Calculated properties

CsTl2HgBr6 [Cm] by r2SCAN+rVV10 → band centre from the Fermi level (filled shells, Hg 5d) -6.49 eV, electrons per atom (filled shells, Br 4p) 5.4, band centre from the Fermi level (filled shells, Br 4p) -2.20 eV
NaYbS2 [R-3m] by DFT (r2SCAN) → calculated band gap with spin-orbit coupling 0.00 eV [lab value: optical gap 2.7 eV (roughly, at an unstated temperature, by optical absorption)]
Fe2VO3(PO4) [Cm] by r2SCAN+U → Curie temperature 13 K, mean field temperature 24 K, Curie Weiss temperature 24 K, magnon bandwidth 6.3 meV, spin wave stiffness 3.8 meV Å², exchange stiffness 0.10 pJ/m
Mg3Pd2Zn3 [Cmcm] by DFT (r2SCAN) → unscreened plasma energy of free electrons 6.35 eV, least unscreened plasma energy over polarisations 5.54 eV, lowest plasmon 12.15 eV, plasmonic quality −ε1/ε2 at 633 nm 1.7, sunlight absorbed by an opaque piece 23 %, daylight through a 10 nm film 37 %